First-principles data

Zr3TiBi2 in Immm; DFT (r2SCAN); Ti spin moment magnitude (with SOC): 0.97 Bohr magnetons
Sc5Ge3 in I4/mcm; DFT (r2SCAN); electronic DOS at the Fermi energy: 0.68 per eV per atom
La4SbN2 in P21/m, neutral Sb vacancy, 28-atom supercell; r²SCAN+SOC; N(E) within ~0.4 eV of E_F: 0.680 states/eV per atom
Zr2Ti3S2 in C2/m; DFT (r2SCAN); magnitude of the S quadrupole coupling constant: 3.25 MHz; highest S NQR frequency: 1.73 MHz
Ba2TeSe in R-3m, at 300 K; r²SCAN+rVV10; third-order force as a percentage of the second-order force for classical thermal displacements: 20; 100 × τ_4ph⁻¹/τ_total⁻¹ for heat-carrying modes: 16; coherences' conductivity κ_C as a percentage of total lattice thermal conductivity: 1
ZrSi2 in Cmcm; PET-MAD (a learned potential that was trained on r²SCAN), at its own relaxed structure and not DFT's; ΔE_f: -0.66 eV atom⁻¹ [measured: formation enthalpy -159 kJ/mol (C49, 298 K)]
Au3LaSi in I4mm; DFT (r2SCAN); computed bandgap: 0.00 eV
AgInTeSe in I212121; r²SCAN + spin-orbit coupling (remark: The undoped crystal's own electrons and holes change the coefficient by 10 μV/K or more up to 10¹⁸ per cm³ at 600 K and up to 10¹⁹ at 900 K, and the second set's often at heavier doping and lower temperature too. Those values, of which some even have their sign reversed, hang on the gap, and on giving electrons and holes the same relaxation time. r2SCAN usually makes a gap too narrow. HSE06 gives these bands a gap of 0.81 eV); thermoelectric power of the undoped crystal at 300 K with density-of-states scattering: -609 uV/K; thermoelectric power of the undoped crystal at 600 K with density-of-states scattering: -292 uV/K; thermoelectric power of the undoped crystal at 900 K with density-of-states scattering: -188 uV/K
TlCs4SbCl12 (101) surface in I41/amd, half a layer of Cs2Cl2 termination above TlCl4; r²SCAN+rVV10; outward relaxation of surface Cl atoms relative to the slab center: 0.06 Å; outward relaxation of surface Cs atoms relative to the slab center: -0.19 Å
Rh6V7 in R-3m; DFT (r2SCAN); per-atom electron population of the occupied V(3d) states: 3.8; occupied V 3d band centre relative to E_F: -1.90 eV; per-atom electron population of the occupied Rh(4d) states: 8.2; occupied Rh 4d band centre relative to E_F: -3.48 eV
U3ScO10 in P-1; r²SCAN+U; stiffness coefficient c45: 14.7 GPa; stiffness coefficient c46: -34.3 GPa; stiffness coefficient c56: -46.7 GPa
HgAg2SiTe4 in I-4, temperature: 600, carriers: holes, doping: 19; DFT (r2SCAN); longitudinal elastic modulus (AMSET input): 63 GPa
AcCoSi3 in I4mm; DFT (r2SCAN); V/N: 17.7 Å³ per atom
Al2Mg3BaGe2O10Cl2 in C2; DFT (r2SCAN); ΔE_f: -2.73 eV atom⁻¹
Zn3Sr2Ge in Pmm2; DFT (r2SCAN); elastic shear modulus: 28.3 GPa; elastic modulus: 70.2 GPa; Poisson coefficient: 0.24; crystallographic density D_x: 4.91 g/cm^3; bulk modulus B: 43.8 GPa; Ranganathan–Ostoja-Starzewski anisotropy index: 0.23
Ag2GeSe2S in Cmc21; r²SCAN+rVV10; electron effective mass m*: 0.13 m₀
P42/mnm MgF2(110) on P-3m1 Pr2O3(0001); r²SCAN+rVV10; work of separation: 1.12 J m⁻²; minimum interfacial distance: 1.98 Å; interfacial dipole shift: 0.920 eV
AmI2 in P21/c, at 300 K; r²SCAN+rVV10; phonon thermal conductivity: 0.64 W/mK; isotope-pure lattice thermal conductivity (LTC): 0.64 W/mK; lattice thermal conductivity at a grain size of 100 nm: 0.52 W/mK; lattice thermal diffusivity: 0.61 mm²/s; C_V per unit volume: 1.05 MJ/(m³ K); anharmonic phonon linewidth as a percentage of phonon frequency (weighted by heat capacity): 3.4
V4W4Mo3 in I4/mmm; DFT (r2SCAN); electronic DOS at the Fermi energy: 0.54 per eV per atom
InNbZr2 in P4/mmm; DFT (r2SCAN); reflectance at a wavelength of 450 nm: 55 %; reflectance at a wavelength of 550 nm: 55 %; reflectance at a wavelength of 633 nm: 58 %; reflectance at a wavelength of 650 nm: 58 %
V3OI7 in P3m1; r²SCAN+U+rVV10; V spin moment magnitude (with SOC): 1.66 Bohr magnetons; net spin moment with SOC: 6.04 μB per formula unit
MoNb9O25 (10-1) surface in C2, O termination above Nb, O (out of NbO), half a layer of O, Nb (out of NbO), O, O and O; r²SCAN+U; outward relaxation of surface O atoms relative to the slab center: 0.22 Å
Nb2CoO6 in P42/mnm; DFT (r2SCAN); V/N: 11.4 Å³ per atom [measured: Nb2CoO6 (Pbcn): volume 11.32 Å³/atom (diffraction)]
Sc2Ir4GaAl in P4/mmm; DFT (r2SCAN); absorptive part of the interband relative permittivity at 3 eV: 9.4; absorptive part of the interband relative permittivity at 5 eV: 17